A (1 0 0) slab of SrVHTeO$_6$ [#14] (SrHO-terminated, with O beneath, from the bulk band edges) was studied in HSE06 hybrid DFT, where its surface EA equals 2.44 eV.
ThSiO4 [P21/c] was studied in r2SCAN meta-GGA, where its enthalpy of formation equals -3.61 eV per atom. When it is measured, the formation enthalpy is -2111 kJ/mol (by oxide melt solution calorimetry).